DFT results

Compound, Symmetry, System, Theory, Remark, Computed smallest direct gap [eV], lab value
rhombohedral Al4C3, "R-3m, #166", at 4 GPa, HSE06, -, 2.938, -
MgSn3O4, "Cm, #8", "+2.4% uniaxial strain along [001], other dimensions held", PBE+D3(BJ), -, 1.387, -
CdHgBr2I2, "P-4m2, #115", -, HSE06@PBE, -, 2.128, -
(11-20) R8 Ge surface, -, "17.5 Å film, hydrogen-capped", r²SCAN, -, 0.254, -
WZrS3Se, P3m1, -1.2% biaxial strain in the (0001) plane, GFN1-xTB (tight binding), doubtful: it relaxed to a cell whose proportions differ from the given one's by over 8%, 0.394, -
Li2TaNbO6, "R-3, #148", -1.2% biaxial strain in the (0001) plane, PW91, -, 3.018, -
(100) β-Ga2O3 surface, "C2/m, #12", 12.1 Å film, PBEsol, -, 1.840, "bulk Ga2O3 (β, C2/m): smallest direct gap = 4.9 eV (ARPES)"
wurtzite BP, "P6_3mc, #186", +1.6% biaxial strain in the (11-20) plane, PBE+rVV10L, -, 2.534, "BP (F-43m): smallest direct gap = 4.25 eV (film, photo- and electroreflectance)"
CaSe, "Fm-3m, #225", on the lattice of PbSe, GW (G0W0 from PBE), -, 4.152, "unstrained CaSe (NaCl type, Fm-3m): smallest direct gap = 4.9 eV (single crystal, 2 K, direct gap at X point)"
KMgAs, "P4/nmm, #129", -, HSE06, -, 2.069, -
rhombohedral YOF, R-3m, -, LDA, -, 4.884, band gap = 7.2 eV (powder)
double perovskite Cs2AgInBr6, -, on the lattice of Cs2AgBiBr6, HSE06, -, 1.507, "unstrained Cs2AgInBr6 (Fm-3m): optical gap = 2.36 eV (powder, diffuse reflectance)"
BeZnSeTe, P3m1, -, HSE06@PBE, -, 2.203, -
LiBeSb, "P4/nmm, #129", -, GW (G0W0 from PBE), -, 1.296, -
GaBP2, "P3m1, #156", +3.6% biaxial strain in the (0001) plane, GW (G0W0 from LDA), -, 1.388, -
HfSnS2Se2, "P2/m, #10", "free-standing 2D crystal, 2 layers", HSE06, doubtful: the gap is so narrow that the bands may be crossed or inverted, 0.914, -
(11-20) MgCdTe2 surface, "P3m1, #156", 9.2 Å film, HSE06@PBE, -, 2.749, -
cubic InP, "F-43m, #216", -, HSE06@PBE, -, 1.349, band gap = 1.35 eV (300 K)